* tetragonal Ti₄TaN₄ in No. 87: r2SCAN meta-GGA density of states at the Fermi level with spin-orbit coupling 0.39 per eV per atom, cohesive energy per atom with spin-orbit coupling (SOC) 6.72 eV atom⁻¹
* trigonal Rb₂TeO₃ in No. 147: r2SCAN meta-GGA V/N 22.9 Å^3/atom [lab value: Rb2TeO3 (C2/m): volume 22.73 Å³/atom (diffraction)]
* cubic Y₃AlO in No. 221: r2SCAN meta-GGA ΔH_f -1.49 eV atom⁻¹
* Ca2Rh2Ge in Fdd2: r2SCAN meta-GGA imaginary part of the interband dielectric function at 0.5 eV 47, imaginary part of the interband dielectric function at 0.75 eV 38, imaginary part of the interband dielectric function at 1 eV 26, imaginary part of the interband dielectric function at 1.25 eV 21, imaginary part of the interband dielectric function at 1.5 eV 19, imaginary part of the interband dielectric function at 2 eV 14
* rhombohedral Pb₂ZrTiO₆ in No. 160, Ta substituting for Pb (TaPb), Wyckoff site 3a, (x, y, z) = (0, 0, 0), atomic chemical potentials minimizing the defect formation energy: r2SCAN with HSE06 band edges (remark: further charges may be stable) formation energy (charge +3, Fermi level at VBM) -3.27 eV, formation energy (charge +2, Fermi level at VBM) -0.09 eV, formation energy (charge +1, Fermi level at VBM) 3.21 eV
* hexagonal LaZn₂ in No. 189: r2SCAN meta-GGA V/N 22.0 Å^3/atom [lab value: LaZn2 (Imma): volume 23.00 Å³/atom (diffraction)]
* orthorhombic ZrTaN₃ in No. 62: r2SCAN meta-GGA calculated density 9.72 g cm⁻³, cohesive energy 7.07 eV atom⁻¹
* hexagonal ZrNbN₂ in No. 174: DFT (PBEsol) ΔH_f -1.47 eV atom⁻¹
* W deposited on α-Ga₂O₃(112̄0): r2SCAN meta-GGA interfacial energy σ -0.22 J/m^2
* tetragonal SrHBr in No. 129: HSE06 hybrid DFT computed lowest direct bandgap 4.79 eV, computed E_g (with SOC) 4.76 eV
* AuCo5Sn6 in P-3m1: DFT (PBEsol) V/N 17.4 Å^3/atom
* NaI(110)/AgInS₂(101) junction: r2SCAN+rVV10 work of separation 0.517 J/m^2, shortest interfacial contact distance 2.66 Å, interfacial dipole shift -1.17 eV
* bavsiite (BaVSi₂O₇): r2SCAN+U average Ba Bader charge 1.70 e, average V Bader charge 2.12 e, average Si Bader charge 3.34 e, average O Bader charge -1.50 e
* ScAl3N4 in Cm, Hg on Al's site: the study of a defect (r2SCAN, along one configuration coordinate) full width at half maximum of the defect emission at 300 K 0.45 eV, HR factor of the defect 6.1
* Bi2Se4Cl7 in P-1: r2SCAN+rVV10 shifted to the HSE06 gap computed offset of the absorption onset above the band gap 0.05 eV, photon energy hν at the 10 per micron onset of direct absorption 1.75 eV
* rhombohedral MgFeCl₆ in No. 148, collinear AFM, moments changing sign from one (101̄1) plane to the next: SOGGA (remark: doubtful: it includes the strain energy of another functional's geometry) energy relative to the ferromagnetically initialized state 15.78 meV per Fe atom
* orthorhombic ZrMoGe(1 0 0) slab in No. 62, 10.5 Å thick layer: DFT (PBEsol) vacuum work function 3.23 eV
* NaBePO4 in I-4: r2SCAN meta-GGA V/N 11.4 Å^3/atom [lab value: NaBePO4 (P21/c): volume 10.65 Å³/atom (diffraction)]
* monoclinic SrAgScSe₃ in No. 11, holes: HSE06+SOC thermoelectric power (TEP) at 900 K with doping of 1e+18 per cubic centimetre 619 μV/K, thermoelectric power (TEP) at 900 K with doping of 1e+19 per cubic centimetre 422 μV/K, thermoelectric power (TEP) at 900 K with doping of 1e+20 per cubic centimetre 231 μV/K, thermoelectric power (TEP) at 900 K with doping of 1e+21 per cubic centimetre 84 μV/K
* YbNi4P2 in P42/mnm: r2SCAN meta-GGA G 83 GPa, Young's modulus 215 GPa
* tetragonal CuMg₂GaS₄ in No. 121: GW (G₀W₀@r2SCAN) spectral weight of the quasiparticle peak at the VBM 0.71, QP weight at the CBM 0.80
* non-crystalline Al₁₉Si₁₁.₂Mg₆.₆Ti₁.₉O₆₁.₃: a learned potential mass density (ρ) 2.683 g cm⁻³, number density (ρ_N) 78.452 atoms/nm³, average cation CN 4.324
* VPdS2 in P-6m2, (11-20) surface, 6.1 Å film: r2SCAN meta-GGA average nearest-neighbour interatomic distance 2.260 Å, film thickness measured between the outermost atomic centers 4.883 Å, minimum interatomic distance 2.216 Å
* trigonal Ba₂Ca₂O₂SeTe in No. 156: r2SCAN meta-GGA hole effective mass m_h* harmonically averaged over directions 0.906 m₀